First-principles data

Crystal, Space group, Case, lab value, Method, Remark, Result
CdTl₄P₄S, "R3m, #160", -, -, SevenNet-l3i5 (machine-learned potential), -, lowest zone-center optical phonon frequency (negative if imaginary) 25.53 cm^-1
Sc₇NCl₁₂, "R3̄, #148", -, -, r2SCAN meta-GGA, -, "plasma energy ħω_p 0.50 eV; RMS Fermi velocity 1.31 ×10⁵ m/s; product of resistivity and mean free path 292 ×10⁻¹⁶ Ω m²; ħω_p,min 0.37 eV; largest intraband plasma frequency 0.69 eV; resistivity–mean free path product along the best axis 170 ×10⁻¹⁶ Ω m²"
CaIrGe, "Pnma, #62", -, -, r2SCAN meta-GGA, -, orbital-resolved DOS at EF for Ca 3d (eV⁻¹ per Ca atom) 0.33; orbital-resolved DOS at EF for Ir 5d (eV⁻¹ per Ir atom) 0.51; orbital-resolved DOS at EF for Ge 4s (eV⁻¹ per Ge atom) 0.036; orbital-resolved DOS at EF for Ge 4p (eV⁻¹ per Ge atom) 0.42
RuNiPtTi, F-43m, -, -, optB88-vdW+SOC, -, net magnetic moment μ 0.1 μB per atom
PtTe₈ (21̄1̄3), "R3̄, #148", -, -, r2SCAN+rVV10, -, work function φ 5.0 eV
RbCaVI₂Cl₄, "C2, #5", no spin, -, WC, doubtful: it includes the strain energy of another functional's geometry, total energy referenced to the ferromagnetically initialised calculation 976.5 meV per V atom
calcium disilicide, "P4₃32, #212", -, -, r2SCAN meta-GGA, -, orbital-resolved DOS at EF for Ca 3d (eV⁻¹ per Ca atom) 0.15; orbital-resolved DOS at EF for Si 3p (eV⁻¹ per Si atom) 0.17
amorphous Al73Hf27 oxynitride with 17% N, -, -, -, r2SCAN+rVV10, a learned potential made the glass; this method failed its lab check; its conductivities tend to be low, kAF (T = 300 K) 1.01 W/m-K; thermal diffusivity at room temperature 0.415 mm²/s
Ba₃SrBiO₆, "R3̄, #148", at 300 K, -, r2SCAN meta-GGA, -, cubic force at classical thermal amplitudes (% of harmonic) 17; percent of heat-carrying phonon scattering due to four-phonon processes 20; coherence contribution to lattice thermal conductivity in percent 40
cubic Laves phase CaAl₂ (110), -, a half-occupied layer of Al termination above CaAl, -, r2SCAN meta-GGA, -, E_surf 1.1 J/m²
MnSc2O4, Fd-3m, -, -, r2SCAN+U shifted to the HSE06 gap, -, "E_onset (direct absorption, α = 10/μm) 5.86 eV; α_direct at λ = 589 nm 0.00 per μm; ideal solar conversion efficiency of a 0.5 micron thick PV cell without phonon-assisted absorption 0.0 %"
K₄HgSb₂, "R3̄m, #166", -, -, r2SCAN+rVV10, -, vibrational Helmholtz energy A_vib at 50 K 14 meV per atom; vibrational Helmholtz energy A_vib at 100 K 4 meV per atom; vibrational Helmholtz energy A_vib at 200 K -30 meV per atom; vibrational Helmholtz energy A_vib at 298 K -76 meV per atom; vibrational Helmholtz energy A_vib at 600 K -263 meV per atom; vibrational Helmholtz energy A_vib at 1000 K -571 meV per atom
CdAl4As4Se, R3m, "C on As's site, site 3a at 0 0 0.85", -, HSE06 hybrid DFT, -, trap level Et − Ev (0/1-) 0.09 eV; trap depth Ec − Et (0/1-) 2.15 eV
Co₃Ir₇, "C2/m, #12", -, -, r2SCAN meta-GGA, -, density of states at the Fermi level with spin-orbit coupling 0.99 per eV per atom; atomisation energy per atom including spin-orbit effects 5.83 eV per atom
MoMn₄C₂, "C2/c, #15", -, -, r2SCAN meta-GGA, -, K0 146 GPa
HfGeO4, Cmmm, -, -, DFT (PBEsol), -, transverse acoustic velocity vT in polycrystalline form 3.808 km s⁻¹; Debye temperature ΘD from the average sound velocity 569.5 K
C₁₂H₁₂Cl₄N₂O₂U, "P1̄, #2", -, -, r2SCAN+rVV10 shifted to the HSE06 gap, -, long-wavelength refractive index 1.89; optical dielectric constant 3.57; 589 nm refractive index 2.01; birefringence Δn at long wavelengths 0.470; birefringence at 589 nm 0.655; V-number 7.7
K₂MgGeTe₄, "I4̄2m, #121", -, -, Boltzmann equation in r2SCAN+rVV10, -, "relative coherence contribution to the lattice thermal conductivity at room temperature (BTE, r2SCAN) 5.52 %; anisotropy factor κ_lat(max)/κ_lat(min) at room temperature from the BTE with the r2SCAN meta-GGA 2.40; lowest principal lattice thermal conductivity at room temperature from the phonon Boltzmann equation with r2SCAN force constants 0.88 W/m-K; average frequency-normalised phonon linewidth at room temperature (Boltzmann transport, r2SCAN) 2.47 %; average lattice thermal conductivity at room temperature (r2SCAN+rVV10) 1.29 W/m-K"
CeAuBr₆, "C2/m, #12", -, -, HSE06 hybrid DFT, -, largest unsigned sphere-projected magnetic moment among gold sites 0.36 μB; largest unsigned sphere-projected magnetic moment among bromine sites 0.10 μB
CrOCl, Pmmn, -, "bulk modulus 29 GPa (orthorhombic FeOCl-type layered ambient phase, single crystal, single-crystal x-ray diffraction in diamond anvil cell)", "revPBE+D3, Reuss's bound, as under hydrostatic pressure", -, K0 29 GPa
BaAu2O4, I41/a, temperature: 300, -, Boltzmann equation in PBEsol, -, "average phonon thermal conductivity at room temperature from Boltzmann transport with the PBEsol functional 10.35 W/m-K; smallest principal value of the PBEsol BTE lattice thermal conductivity tensor at room temperature 9.57 W/m-K; ratio of κph in the most conductive direction to that in the least conductive (300 K, Boltzmann equation, PBEsol) 1.25; PBEsol-BTE average phonon linewidth normalized by frequency at room temperature 1.81 %; relative contribution of phonon coherences to the lattice thermal conductivity at room temperature (BTE, PBEsol) 2.30 %"
BaUPO₂, "Cmcm, #63", -, -, r2SCAN meta-GGA, -, heat of formation -2.7 eV per atom
Sr3Ir2O7, I4/mmm, -, -, r2SCAN meta-GGA, -, "real part of the dielectric constant at a wavelength of 633 nm 3.9; optical dielectric constant (imaginary part, 633 nm) 0.52"
CuMoBr₆, "R3̄, #148", -, -, r2SCAN+U+rVV10, -, heat of formation -0.5 eV per atom
Ba₄SbAsO, "Cmcm, #63", -, -, r2SCAN+rVV10, -, E_above_hull 14 meV per atom; cohesive energy of the solid 4.32 eV per atom; density 5.27 g/cm³; ΔHf (incl. SOC) -1.802 eV per atom
CaY₆Se₈, "Fm3̄m, #225", -, -, r2SCAN+rVV10, -, bare conduction-electron plasma energy Ep 4.48 eV; energy of the lowest plasmon mode 1.95 eV; optical transparency window width ΔE above the plasmon 0.00 eV; fraction of incident sunlight absorbed by an opaque specimen 54 %; T_vis of a 10 nm film 88 %; average imaginary part of the interband relative permittivity (800–2500 nm) 2.2
YMg3Ag2, C2/m, -, -, r2SCAN meta-GGA, -, number of electrons in occupied 4d states per Y atom 2.4; centre of gravity of the occupied Y 4d states with respect to the Fermi energy -1.71 eV; number of electrons in occupied 4d states per Ag atom 9.8; centre of gravity of the occupied Ag 4d states with respect to the Fermi energy -5.38 eV
Ca₂FeCoB₂, "P4̄m2, #115", -, -, r2SCAN meta-GGA, -, θCW 197 K
RhAl₃S₆, "R3̄, #148", -, -, DFT-LDA, -, atomic volume 17 Å³/atom
half-Heusler ScPdBi, -, -, -, r2SCAN meta-GGA, -, K/μ 2.34; longitudinal wave speed cL 4.14 km s⁻¹; transverse speed of sound 2.16 km s⁻¹; average elastic wave velocity vm 2.42 km s⁻¹; Debye temp. 255 K; minimum lattice thermal conductivity 0.59 W/m-K
MnPt₂Au, "P4/mmm, #123", -, -, r2SCAN meta-GGA, -, net magnetic moment μ 1.1 μB per atom
ZrV2, P63/mmc, -, -, r2SCAN+SOC, -, magnetic polarization J (spin only) 0.23 T